Simulation summary

Compound	Symmetry	observed	Theory	Result
Cu6TlO8I	Fm-3m, #225	-	r²SCAN	convex hull distance ΔE_hull 0.0 meV atom⁻¹; E_coh 3.82 eV per atom; DOS(E_F) 0.25 per eV per atom; unenhanced Sommerfeld coefficient γ 9.4 mJ/(mol K²); volumetric mass density 7.09 g/cc; formation energy E_f calculated with spin–orbit coupling (SOC) -0.727 eV per atom
LaPd3Se4	Pm-3n	-	r2SCAN, quasi-harmonic to first order, at constant pressure, with the electrons' part, if any	r2SCAN-calculated heat capacity Cp at room temperature 195.2 J/(mol K)
Bi3Ni	Pnma, #62	Sommerfeld coefficient 11.08 mJ/(mol K²) (from the low-temperature heat capacity, on a polycrystal), density 10.9 g/cm³ (single crystal, X-ray density, X-ray diffraction), formation enthalpy -8.001 kJ/mol (298.15 K, solution calorimetry in liquid Bi)	r2SCAN+rVV10	convex hull distance ΔE_hull 13 meV atom⁻¹; E_coh 3.13 eV per atom; DOS(E_F) 0.46 per eV per atom; unenhanced Sommerfeld coefficient γ 4.32 mJ/(mol K²); volumetric mass density 10.9 g/cc; formation energy E_f calculated with spin–orbit coupling (SOC) 0.039 eV per atom
BaCuP	P-6m2	-	r²SCAN	298.15 K entropy 110.61 J/(mol K)
Ir3VY2	R-3m, #166	-	r²SCAN	convex hull distance ΔE_hull 0.0 meV atom⁻¹; E_coh 6.59 eV per atom; DOS(E_F) 0.56 per eV per atom; unenhanced Sommerfeld coefficient γ 7.92 mJ/(mol K²); volumetric mass density 12.57 g/cc; formation energy E_f calculated with spin–orbit coupling (SOC) -0.879 eV per atom
Ba2Au2SnP	P-6m2	-	r²SCAN	convex hull distance ΔE_hull 43 meV atom⁻¹; E_coh 3.81 eV per atom; DOS(E_F) 0.49 per eV per atom; unenhanced Sommerfeld coefficient γ 6.96 mJ/(mol K²); volumetric mass density 7.79 g/cc; formation energy E_f calculated with spin–orbit coupling (SOC) -0.886 eV per atom
Al3Pt4La2Ge	P-4m2, #115	-	r²SCAN	convex hull distance ΔE_hull 24 meV atom⁻¹; E_coh 5.69 eV per atom; DOS(E_F) 0.53 per eV per atom; unenhanced Sommerfeld coefficient γ 12.6 mJ/(mol K²); volumetric mass density 10.33 g/cc; formation energy E_f calculated with spin–orbit coupling (SOC) -1.146 eV per atom
Ti7Ga2O6	C2/m, #12	-	r²SCAN	S_vib at 50 K 9 J/(mol K); S_vib at 100 K 56 J/(mol K); S_vib at 200 K 180 J/(mol K); S_vib at 298 K 288 J/(mol K); S_vib at 600 K 520 J/(mol K); S_vib at 1000 K 705 J/(mol K)
CaCuO2	Cmmm	-	r²SCAN	constant-volume heat capacity at 50 K 11.2 J/(mol K); constant-volume heat capacity at 100 K 36.0 J/(mol K); constant-volume heat capacity at 200 K 68.4 J/(mol K); constant-volume heat capacity at 298 K 82.4 J/(mol K); constant-volume heat capacity at 600 K 94.8 J/(mol K); constant-volume heat capacity at 1000 K 98.0 J/(mol K)
Au5Ag6Cu	Immm, #71	-	r²SCAN	convex hull distance ΔE_hull 25 meV atom⁻¹; E_coh 3.23 eV per atom; DOS(E_F) 0.26 per eV per atom; unenhanced Sommerfeld coefficient γ 7.3 mJ/(mol K²); volumetric mass density 13.86 g/cc; formation energy E_f calculated with spin–orbit coupling (SOC) -0.045 eV per atom
Pd6AuAl2	Fmmm	-	r²SCAN	convex hull distance ΔE_hull 37 meV atom⁻¹; E_coh 4.47 eV per atom; DOS(E_F) 0.35 per eV per atom; unenhanced Sommerfeld coefficient γ 7.47 mJ/(mol K²); volumetric mass density 11.03 g/cc; formation energy E_f calculated with spin–orbit coupling (SOC) -0.558 eV per atom
Ag3NpF8	I4/mmm	-	r2SCAN+U	convex hull distance ΔE_hull 5 meV atom⁻¹; DOS(E_F) 0.64 per eV per atom; unenhanced Sommerfeld coefficient γ 18.1 mJ/(mol K²); volumetric mass density 6.85 g/cc; N(E_F) including spin-orbit coupling 0.67 per eV per atom